* CoPd in R-3m, at 3 GPa: DFT-PBEsol net magnetic moment 1.07 μB per atom [lab value: CoPd (alloy, Fm-3m) at ambient pressure: saturation moment per atom 1.165 μB (magnetic induction)]
* P63/mmc GaS(0001) covered by P63mc ZnO(10-10): r²SCAN+rVV10 work of separation 0.415 J/m², shortest distance across 3.05 Å, interface dipole 0.451 eV